Calculated properties

compound & symmetry & system & experimental value & method & volume [Å³/atom] \\
\hline
I$_4$Si & I-42m & - & I4Si (Pa-3): volume = 42.98 Å³/atom (diffraction) & r2SCAN+D3(BJ) & 44 \\
NiRhSn$_4$ & I4/mcm & - & - & r²SCAN & 20 \\
C$_2$SeTi$_3$ & P-3m1 & - & - & GGA-PBEsol & 12 \\
BiFS & Pnma & - & - & PET-MAD-S 1.6+D3(BJ) (machine-learned potential) & 19 \\
PtS$_6$Sn$_2$ & R-3 & - & - & rev-vdW-DF2 & 22 \\
Nb2VW & P4/mmm & - & - & HSE & 16 \\
ordered In$_{0.2}$Al$_{0.8}$P & R3m & at 4.5 GPa & - & Hartree-Fock & 21 \\
GePdZr & Pnma & - & - & r²SCAN & 17 \\